Calculations on Zr₃VRu₄ in P4/mmm with DFT (r2SCAN) yield an energy above the convex hull of 63 meV/atom, a cohesive energy Ec of 6.42 eV/atom, a density of states at the Fermi level of 0.37 per eV per atom, a bare linear specific-heat coefficient γb of 6.88 mJ/(mol K²) and a D_calc of 9.24 g/cm3.

With PBEsol+DMFT, we obtain for Fe4Ti3Si in Im-3m a Sommerfeld coefficient γ of 3.208 mJ/(mol K²).

With PBEsol+DMFT, we obtain for Ni₅Co₂Sn in I4/mmm a Sommerfeld coefficient γ of 140.00 mJ/(mol K²).

With DFT (r2SCAN), we obtain for Ba2YCu2CoO7 in Pmmm an energy above the convex hull of 32 meV/atom, a cohesive energy Ec of 5.27 eV/atom, a density of states at the Fermi level of 0.17 per eV per atom, a bare linear specific-heat coefficient γb of 5.3 mJ/(mol K²) and a D_calc of 6.33 g/cm3.

Calculations on Fr₃Mn₂O₈ in R3̄m with r2SCAN+U yield an energy above the convex hull of 27 meV/atom, a density of states at the Fermi level of 0.53 per eV per atom, a bare linear specific-heat coefficient γb of 16.1 mJ/(mol K²), a D_calc of 5.56 g/cm3 and a formation energy per atom including spin-orbit coupling of -1.533 eV/atom.

With r2SCAN+U, we obtain for FeVF₆ in R3̄ a molar heat capacity at constant volume at 50 K of 24.8 J/(mol K), a molar heat capacity at constant volume at 100 K of 74.4 J/(mol K), a molar heat capacity at constant volume at 200 K of 136.8 J/(mol K), a molar heat capacity at constant volume at 298 K of 164.8 J/(mol K), a molar heat capacity at constant volume at 600 K of 189.6 J/(mol K) and a molar heat capacity at constant volume at 1000 K of 196.0 J/(mol K).

With DFT (r2SCAN), we obtain for CoPd₁₂Sn₃ in P4/mmm an energy above the convex hull of 27 meV/atom, a cohesive energy Ec of 4.34 eV/atom, a density of states at the Fermi level of 0.46 per eV per atom, a bare linear specific-heat coefficient γb of 17.3 mJ/(mol K²), a D_calc of 11.26 g/cm3 and a formation energy per atom including spin-orbit coupling of -0.355 eV/atom.

With r2SCAN+DMFT at 600 K with a fixed double counting, we obtain for Er₃Fe₂Si₃ in Cmcm (remark: 4f levels left out) a magnetic-ion character at the poorer band edge in DMFT, set to 0 if gapless or if a wide band determines the gap of 0.00 % and an electronic heat capacity coefficient by DMFT of 12.88 mJ/(mol K²).

Calculations on a (112̄0)-oriented SrPdSb surface in P6̄m2 (6.8 Å thick) with PBEsol+DMFT yield a Sommerfeld coefficient γ of 7.293 mJ/(mol K²).

With DFT (r2SCAN), we obtain for V3Al2 in C2/c a cohesive energy Ec of 4.43 eV/atom, a density of states at the Fermi level of 0.78 per eV per atom, a bare linear specific-heat coefficient γb of 9.15 mJ/(mol K²) and a D_calc of 4.92 g/cm3.

Calculations on ScHf₂Ga₉ in P4/mmm with DFT (r2SCAN) yield an energy above the convex hull of 24 meV/atom, a cohesive energy Ec of 3.95 eV/atom, a density of states at the Fermi level of 0.29 per eV per atom, a bare linear specific-heat coefficient γb of 8.0 mJ/(mol K²), a D_calc of 8.49 g/cm3 and a formation energy per atom including spin-orbit coupling of -0.420 eV/atom.

With PBEsol+DMFT, we obtain for RuAl₅ in P3̄m1 a Sommerfeld coefficient γ of 6.762 mJ/(mol K²).

Calculations on Y₅Nb₂O₁₂ in C2/m ((001) plane strained biaxially by -2%) with PBEsol+DMFT yield a Sommerfeld coefficient γ of 3.57 mJ/(mol K²).

Calculations on Sc₅Ru₄Rh in P4/mmm with DFT (r2SCAN) yield an energy above the convex hull of 3 meV/atom, a cohesive energy Ec of 5.75 eV/atom, a density of states at the Fermi level of 0.59 per eV per atom, a bare linear specific-heat coefficient γb of 14.0 mJ/(mol K²) and a D_calc of 7.45 g/cm3.

With DFT (r2SCAN), we obtain for Ga₁₄AlSn in P4/mmm an energy above the convex hull of 161 meV/atom, a cohesive energy Ec of 2.75 eV/atom, a density of states at the Fermi level of 0.40 per eV per atom, a bare linear specific-heat coefficient γb of 15.0 mJ/(mol K²), a D_calc of 6.33 g/cm3 and a formation energy per atom including spin-orbit coupling of 0.163 eV/atom.

Calculations on IrTe₂ in P3̄m1 with PBEsol with spin–orbit coupling yield a superconducting gap Δ of 0.44 meV, a relative spread of SC gap values of 31 %, a London length λL of 56 nm, a coherence length ξ of 160 nm, a renormalized Sommerfeld coefficient γ0(1 + λep) of 7.2 mJ/(K² mol of formula units) and a N(EF) for both spins of 0.60 per eV per atom. As measured, IrTe2 (C2/m) has a Sommerfeld coefficient of 1.8 mJ/(mol K²) (at low temperatures, from the heat capacity, on a polycrystal).